First-principles data

Q: What does r²SCAN with HSE06 band edges give for F_O in Ba2 La1 O6 Sb1 (R-3, rhombohedral) (growth conditions giving the lowest defect formation energy)?
A: The defect formation energy at mid-gap is 0.75 eV.

Q: What does r2SCAN meta-GGA give for TlSe-type KInS2?
A: The electric field gradient (EFG) Vzz at potassium nuclei is 1.90 ×10²¹ V/m², the electric field gradient asymmetry η at the potassium nucleus is 0.00, the modulus of the potassium nuclear quadrupole coupling e²Qq/h is 2.76 MHz, the highest-frequency K NQR line is 1.38 MHz, the electric field gradient (EFG) Vzz at indium nuclei is -6.45 ×10²¹ V/m² and the electric field gradient asymmetry η at the indium nucleus is 0.00.

Q: What does r²SCAN with HSE06 band edges give for Cu_i in C3 N6 Sc2 (R-3c, rhombohedral)?
A: The double donor level (2+/1+) above Ev is 1.08 eV, the double donor level (2+/1+) below Ec is 3.59 eV, the transition level (1+/1−) above Ev is 3.76 eV, the transition level (1+/1−) below Ec is 0.91 eV, the double acceptor level (1−/2−) above Ev is 4.37 eV and the double acceptor level (1−/2−) below Ec is 0.30 eV.

Q: What does DFT (PBEsol) give for Au3 Cu1 (Pmmn, orthorhombic) ((001) plane strained biaxially by +1.6%)?
A: The DOS near EF (about ±0.2 eV) is 0.320 states/eV per atom, the strain energy is 4.536 meV/atom and the average in-plane normal stress (+ tensile, − compressive) is 2.294 GPa.

Q: What does HSE06 + SOC give for Ga3 Ir1 (P42/mnm, tetragonal)?
A: The Seebeck coefficient at zero doping and T = 300 K is 39 μV K⁻¹, the Seebeck coefficient at zero doping and T = 600 K is 30 μV K⁻¹ and the Seebeck coefficient at zero doping and T = 900 K is 2 μV K⁻¹.

Q: What does HSE12s give for Na_Mo in A15 Mo3Si (1/24 substitution)?
A: The DOS near EF (about ±0.4 eV) is 0.387 states/eV per atom.

Q: What does r²SCAN+rVV10 give for TaRu(101) (P4/mmm) on a K2PtS2(011) (Immm) substrate?
A: The shortest interfacial contact distance is 2.58 Å and the interfacial dipole shift is 2.97 eV.

Q: What does r²SCAN+rVV10 give for Sr4RhBr3 (P2/c)?
A: The formation energy from the elements is -1.40 eV atom⁻¹.

Task: estimate the r2SCAN meta-GGA result for the (2 1 0) surface of Ca2 Pb1 (Pnma, orthorhombic).
Answer: surface energy 0.70 J/m²

Q: What does r²SCAN+rVV10 shifted to the HSE06 gap give for Br4 K1 Sb1 (C2/c, monoclinic)?
A: The zero-frequency electronic refractive index is 2.04, the ε∞ is 4.16, the n at 589 nm is 2.16, the double refraction at long wavelengths is 0.042, the Δn(589 nm) is 0.055 and the reciprocal dispersive power is 11.

Q: What does HSE06 hybrid DFT give for Al1 As2 Ga2 Sb5 (R3m, rhombohedral)?
A: The formation energy from the elements is 0.06 eV atom⁻¹.

Q: What does r2SCAN meta-GGA give for Cu2 Ga1 Pt5 Y2 (P4/mbm, tetragonal)?
A: The V/N is 16.6 Å3/atom.

Task: estimate the DFT (PBEsol) result for Ga2 In2 N1 Sb3 (P3m1, trigonal).
Answer: lowest zone-centre optic mode frequency (negative when imaginary) 24.52 1/cm

Task: estimate the r2SCAN meta-GGA result for N5 Ta4 (I4/m, tetragonal).
Answer: V/N 11.2 Å3/atom

Task: estimate the HSE03 result for Au2HgSiTe4 (I-42m).
Answer: computed VBM–CBM gap 0.00 eV

Task: estimate the r2SCAN meta-GGA result for Al1 Ge2 Y2 (P4/mbm, tetragonal).
Answer: N(EF) 0.38 per eV per atom

Task: estimate the PET-OMat-S (machine-learned potential) result for F6 Mo1 Pb1 (R-3, rhombohedral).
Answer: lowest zone-centre optic mode frequency (negative when imaginary) -83.07 1/cm

Task: estimate the r2SCAN meta-GGA result for Pt2ZnAl (P4/mmm).
Answer: σ_abs/V for a small spherical nanoparticle in water at λ = 400–700 nm 19 μm²/μm³ and σ_abs/V for a small spherical nanoparticle in water at λ = 700–1350 nm 6.5 μm²/μm³

Task: estimate the r²SCAN+rVV10 result for Sb7 Se13 Ta1 (R3m, rhombohedral).
Answer: ionisation energy of a free-standing layer 5.90 eV, ΔE_vac across an isolated layer 0.77 eV, computed Eg(monolayer) − Eg(bulk) 0.11 eV, net sheet magnetisation of a free-standing layer 0 μB per nm² and E_exf 8.7 meV/Å²

Q: What does PET-MAD (a learned potential that was trained on r²SCAN), at its own relaxed structure and not DFT's give for spinel Na2WO4?
A: The formation energy from the elements is -2.35 eV atom⁻¹.
Measurements on it find a formation enthalpy of -1545 kJ/mol (reaction calorimetry).

Q: What does r2SCAN meta-GGA give for Sc6Mo7 (R-3m)?
A: The intraband plasma frequency is 4.08 eV, the vF,rms is 3.23 ×10⁵ m/s, the resistivity–mean free path product (ρλ) is 10.4 ×10⁻¹⁶ Ω m², the ωp,min is 2.43 eV, the largest principal plasma frequency is 4.69 eV and the resistivity × MFP along the best axis is 8.07 ×10⁻¹⁶ Ω m².

Q: What does r²SCAN+rVV10 give for Sr-terminated SrHfO3(101) (orthorhombic perovskite type) with an AgMg(110) overlayer (remark: this method failed a lab check: a work of adhesion's change between two substrates)?
A: The W_sep is 0.82 J/m², the min(W_sep, 2γ_metal) is 0.82 J/m² and the contact angle (CA) is 104 deg.

Task: estimate the r²SCAN, from the Fermi surface result for Al2 Pt5 Y1 (I4/mmm, tetragonal).
Answer: mean free-carrier plasma frequency ωpl 4.10 eV

Q: What does MACE-MPA-0+D3(BJ) (machine-learned potential) give for beta-V2O5 (P21/m) (+2% uniaxial strain along [010])?
A: The strain energy is 2.529 meV/atom and the uniaxial stress σ (positive in tension) is 3.498 GPa.

Task: estimate the r²SCAN on a learned potential's paths result for vacancy-mediated germanium self-diffusion in ZrSi2-type HfGe2 (path: the easiest that leads in all three directions).
Answer: 3D migration barrier 1.84 eV

Q: What does r2SCAN meta-GGA give for Co4 Ga1 Ti1 (F-43m, cubic)?
A: The V/N is 12.3 Å3/atom.

Task: estimate the r²SCAN+U+rVV10 shifted to the HSE06 gap result for I3 Mn2 O5 Sb3 (P-1, triclinic).
Answer: refractive index (589 nm, 42° from c) 2.26, index of refraction at 48° to the b-axis for a wavelength of 589 nm 2.40 and principal refractive index at 589 nm (axis close to the bc-plane normal) 2.52

Q: What does r2SCAN meta-GGA give for La3 Ni2 Zn7 (R-3m, rhombohedral)?
A: The nearest-neighbour bond length d(Ni–Zn) is 2.43 Å, the dNN(Zn–Zn) is 2.62 Å, the nearest-neighbour bond length d(La–Zn) is 3.10 Å and the nearest-neighbour bond length d(La–Ni) is 3.22 Å.

Task: estimate the r²SCAN+rVV10 result for C1 Nb2 Sb2 (R-3m, rhombohedral).
Answer: computed Eg (with SOC) 0.00 eV

Task: estimate the r²SCAN+U result for Fe2 O5 Sr2 (Pbam, orthorhombic).
Answer: V/N 13.0 Å3/atom
Measurements on Fe2 O5 Sr2 (Ima2) find a volume of 13.57 Å³/atom (diffraction).

Task: estimate the r2SCAN meta-GGA result for Ge1 Ir5 Sc6 (Immm, orthorhombic).
Answer: ε″ (interband, 3 eV) 7.9 and ε″ (interband, 5 eV) 16

Q: What does r²SCAN+rVV10 give for Mo1 O8 V2 (Cmm2, orthorhombic)?
A: The computed direct gap Eg^dir is 1.65 eV.